Calculated properties

At the DSH level, SnTiO₃ (P2₁/m, #11) (+2.4% biaxial strain in the (010) plane) shows a theoretical minimum direct energy gap of 3.903 eV.
In the lab, Al0.4Ga0.6N (alloy, wurtzite, P63mc) shows a band gap of 4.22 eV (film, 295 K, optical transmission). At the TPSS level, Ga3Al2N5 (I-4m2) (at 4 GPa) shows a theoretical E_gap of 2.56 eV.
According to r²SCAN+rVV10, amorphous yttrium zirconium hafnium oxide (Zr/(Y+Zr+Hf) = 0.43, Hf/(Y+Zr+Hf) = 0.14) (remark: a learned potential made the glass; this method failed its lab check; its conductivities tend to be low) has a κ_AF at room temperature of 0.954 W/(m K) and a thermal diffusivity at room temperature of 0.386 mm²/s.
According to r²SCAN with HSE06 band edges, HfO₂ with an IrTa overlayer (remark: a learned potential made the glass; doubtful) has a p-type SBH of 3.894 eV.
At the r²SCAN+rVV10 level, K₄CoP₂S₈ (P1̄, #2) shows a mean atoms-in-molecules (AIM) charge on K of 0.83 e, a mean atoms-in-molecules (AIM) charge on Co of 0.72 e, a mean atoms-in-molecules (AIM) charge on P of 1.58 e and a mean atoms-in-molecules (AIM) charge on S of -0.90 e.
At the HSE06+SOC level, the Ge₁₋ₓSnₓ (x = 0.0625)/ZnₓMg₁₋ₓS (x = 0.4375) heterojunction, strained to GaAs (110) (remark: this method failed a lab check: barrier for electrons) shows a conduction band discontinuity ΔE_c (positive if higher in Zn₀.₄₃₇₅Mg₀.₅₆₂₅S) of 0.360 eV.
At the HSE06 level, K₃AgPu₂O₉ (P3̄m1, #164) shows a theoretical E_gap of 2.04 eV.
At the r²SCAN+rVV10 level, MgAuGa (101̄1) (P6̄2m, #189) shows a surface energy of 1.04 J m-2.
According to PET-OMat-S (machine-learned potential), Fe₅Pb (P3̄m1, #164) has a formation energy per atom of 0.27 eV atom⁻¹.
At the r²SCAN+rVV10 level, C₁₂H₁₂Br₄CuN₂ (P1̄, #2) shows a modulus of elasticity in shear of 5.5 GPa, a Young's modulus of 14.3 GPa, a Poisson's ratio ν of 0.29, a theoretical density of 2.49 g cm⁻³, a bulk modulus of elasticity of 11.2 GPa and a universal anisotropy of 3.9.
According to r²SCAN, V₃Fe₃Al₂ (R3m, #160) (remark: metallic, and in good metals electrons carry most of the heat) has a bulk-to-shear modulus ratio of 1.45, a speed of longitudinal sound waves of 7.36 km s⁻¹, a v_t of 4.41 km s⁻¹, a Debye sound velocity v_D of 4.88 km s⁻¹, a T_Debye of 633 K and a minimum lattice thermal conductivity κ_min of 1.7 W/(m K).
According to r²SCAN+U, CeMnO(AsO₄) (C2/c, #15) has a theoretical E_gap of 0.42 eV.